Au's first ionization energy is 9.23 eV. Tables give the first ionization energy of I as 10.45 eV. Rb's first ionization energy is 4.18 eV. Tables give the first ionization energy of U as 6.19 eV. The element Sr has a first ionization energy of 5.69 eV. In the gas phase, S has a first ionization energy of 10.36 eV as a free atom.